* α-quartz SiO2 (space group P3121), -1% biaxial strain in the (0001) plane: non-SCC DFTB (tight binding) cell volume per atom 12.1 Å³ per atom; vs measured: unstrained SiO2 (P3221): volume = 12.56 Å³/atom (298 K, diffraction)
* Zr2Cu2Cd (space group P4/mbm): r²SCAN cell volume per atom 17.9 Å³ per atom
* Hg3TiMoO2F8 (space group P-1): r²SCAN cell volume per atom 17.3 Å³ per atom
* CsFeUO5 (space group P-3m1): PBEsol cell volume per atom 17.9 Å³ per atom
* YRh3C (space group Pm-3m): r²SCAN cell volume per atom 14.3 Å³ per atom
* ThSnH (space group Cmcm): r²SCAN cell volume per atom 20.0 Å³ per atom
* Ti2AlC MAX phase, at 5 GPa: LDA cell volume per atom 12.8 Å³ per atom
* BaSr3Nb2Mo2O12 (space group P-4): r2SCAN+rVV10 cell volume per atom 13.1 Å³ per atom
* Al2PAs (space group I-42d): PET-OMAD-S (machine-learned potential) cell volume per atom 21.6 Å³ per atom
* CaO: PBE+D3 cell volume per atom 14.0 Å³ per atom; vs measured: volume = 13.91 Å³/atom (diffraction)
* CuAl3 (space group I4/mmm): PBEsol cell volume per atom 14.8 Å³ per atom
* NiF2 (space group R-3m): r2SCAN+rVV10 cell volume per atom 11.1 Å³ per atom; vs measured: NiF2 (P42/mnm): volume = 11.12 Å³/atom (diffraction)